First-principles data

HSE06 with spin–orbit coupling gives In0.4375Ga0.5625As/In0.875Ga0.125P on InP(001) an electron barrier from the first layer into the second of 0.307 eV, a hole barrier from the first layer into the second of 0.410 eV, a calculated first layer's gap of 0.627 eV and a calculated second layer's gap of 1.345 eV.
HSE03+SOC predicts that rock-salt tantalum monocarbide (space group Fm-3m) (-1.6% biaxial strain in the (110) plane) has a volume of 10.8 Å³ per atom. Experimentally, unstrained TaC (Fm-3m) has a volume of 11.04 Å³/atom (diffraction).
r2SCAN+rVV10 gives the potassium thorium bromide K2ThBr8 (space group C2/m) a hole density of states mass of 3.0 m_e, an effective density of valence states at 300 K of 1.3e+20 per cm³ and a distance to the next valence band of 0.44 eV.
DFT-r2SCAN gives the rubidium zinc oxide Rb2ZnO2 (space group P2_1/c) an elastic constant (C44) of 13.0 GPa, an elastic constant (C55) of 13.8 GPa, an elastic constant (C66) of 12.7 GPa, an elastic constant (C15) of -5.7 GPa, an elastic constant (C25) of -3.4 GPa and an elastic constant (C35) of -4.5 GPa.
r2SCAN+rVV10 gives CH8BLiN2O (space group C2/c) a nearest neighbours (N–H) of 1.01 Å, a nearest neighbours (B–H) of 1.21 Å, a nearest neighbours (C–O) of 1.26 Å and a nearest neighbours (Li–O) of 1.91 Å.
r2SCAN+U gives the thallium indium neptunium bromide TlIn2NpBr6 (space group R3) an energy above hull of 52 meV/atom and a density of 4.79 g/cm³.
r2SCAN+U shifted to the HSE06 gap gives the thallium copper manganese chloride Tl2CuMnCl6 (space group I4/m) a calculated onset above band gap of 0.20 eV, an onset of direct absorption at 10 per μm of 1.94 eV, a direct absorption at 589 nm of 17 per μm and an efficiency of an ideal solar cell 0.5 μm thick by direct absorption of 23.1 %.
DFT-r2SCAN gives SrCoSn2 intermetallic (space group Cmcm) a mean Bader basin volume (Sr) of 19.9 Å³, a mean Bader basin volume (Co) of 17.5 Å³ and a mean Bader basin volume (Sn) of 28.8 Å³.
r2SCAN+rVV10 shifted to the HSE06 gap predicts that the barium strontium tin chloride BaSr2SnCl8 (space group Pmmm) has a refractive index at 589 nm (along a) of 1.88, a refractive index at 589 nm (along b) of 1.89 and a refractive index at 589 nm (along c) of 1.89.
PET-OMat-S (machine-learned potential) predicts that Ba2Ni2In (space group R-3m) (at 1 GPa) has a lowest optical phonon at the zone centre (negative if imaginary) of 34.56 cm⁻¹.
r2SCAN+rVV10 predicts that Ni(111) on SrF2(111) has a spacing of 2.22 Å.
HSE03 gives the hafnium nitride Hf4N (space group Pm-3m) a volume of 18.3 Å³ per atom.
rVV10 gives C8H2Cl4O4 (space group C2/m) (on the lattice of C8H2Br4O4) (remark: without LO-TO splitting) a highest zone-center phonon frequency of 2862 cm⁻¹.
r2SCAN with HSE06 band edges gives Sb in contact with InGaP2(001) (remark: this method failed a lab check: a barrier's change between two contacts on one III–V crystal; this method failed a lab check: a barrier's change between two nitrides or other such compounds on Si or Ge) an electron barrier of 0.87 eV and a hole barrier of 0.86 eV.
r2SCAN+U gives Gd3Fe5O12 (space group Ia-3d) an energy above hull of 0.0 meV/atom and a density of 6.44 g/cm³. Experimentally, Gd3Fe5O12 (Ia-3d) has a density of 6.46 g/cm³ (garnet, powder, X-ray density, glycine/nitrate ratio 0.5, X-ray diffraction).
SCAN predicts that AlB2As3 (space group P3m1) has a calculated band gap of 0.60 eV.
r2SCAN+rVV10 gives the potassium strontium thorium sulfide K2SrThS4 (space group P2/m) a volume of 28.4 Å³ per atom.
r2SCAN+rVV10 predicts that Y4Se3S2 (space group C2/m) has a calculated band gap of 0.00 eV.
r2SCAN+rVV10 gives orthorhombic CaSnO3(010) with a tetragonal HfO2(001) overlayer a work of separation of 1.93 J/m², a shortest distance across of 2.01 Å and an interface dipole of 1.35 eV.
r2SCAN+U+rVV10 predicts that Cs3Mo2I9 (space group P63/mmc) has a nearest neighbours (Mo–I) of 2.78 Å and a nearest neighbours (Cs–I) of 3.96 Å.
r2SCAN+U predicts that tavorite lithium iron fluorosulphate has a quadrupole coupling size (S) of 1.98 MHz, a highest NQR line (S) of 0.994 MHz, a field gradient Vzz (F) of 6.27 ×10²¹ V/m² and a field gradient's asymmetry (F) of 0.95.
DFT-r2SCAN predicts that SrSiF (space group R-3m) (at 300 K) has a cubic forces at classical thermal displacements percent of harmonic of 19, a four phonon percent of heat carrying phonons scattering of 6 and a tunnelling percent of conductivity of 1.
r2SCAN with spin–orbit coupling predicts that p-type transport in dithorium oxide phosphate (space group Cmce) has a Seebeck coefficient at 600 K (doping 1e+18 per cm³) of 732 μV/K, a Seebeck coefficient at 600 K (doping 1e+19 per cm³) of 534 μV/K, a Seebeck coefficient at 600 K (doping 1e+20 per cm³) of 337 μV/K and a Seebeck coefficient at 600 K (doping 1e+21 per cm³) of 155 μV/K.
r2SCAN+rVV10 gives tetragonal ScPO4(110) with a tetragonal SnF4(001) overlayer a work of separation of 0.26 J/m², a shortest distance across of 2.23 Å and an interface dipole of 0.21 eV.
CAM-B3LYP gives Al3InSb3As (space group P3m1) (-1% biaxial strain in the (11-20) plane) a calculated smallest direct gap of 2.831 eV, an energy relative to the unstrained cell of 3.054 meV/atom and a mean in-plane stress, positive in tension of -1.293 GPa.
r2SCAN with HSE06 band edges predicts that a native Y interstitial in tetragonal yttrium niobate (remark: further charges may be stable) has a unpaired electrons (charge +3) of 0.00, a unpaired electrons (charge +2) of 1, a unpaired electrons (charge 0) of 1 and a unpaired electrons (charge -1) of 0.00.
TM predicts that Ag2Al (space group C2/c) (remark: doubtful: it includes the strain energy of another functional's geometry) has a formation energy of -0.06 eV per atom.
DFT-r2SCAN predicts that monoclinic zirconium molybdate (space group C2/c) (+2% uniaxial strain along [100], other dimensions held) has an energy relative to the unstrained cell of 3.051 meV/atom and a uniaxial stress, positive in tension of 3.676 GPa.
PBE0-1/3 gives the cesium zinc silicide Cs2ZnSi (space group Cmcm) a calculated band gap of 1.95 eV.
DFT-r2SCAN predicts that Co2SiGe (space group Cm) (+1.6% uniaxial strain along [001]) has a longest distance from Si to its first shell of neighbours of 2.824 Å and a mean transverse strain of -0.494 %.
DFT-r2SCAN predicts that La12Co5In (space group Immm) (no spin) has a volume of 28.2 Å³ per atom.
r2SCAN+rVV10 gives IrAt3 (space group C2/m) a formation energy of 0.00 eV per atom.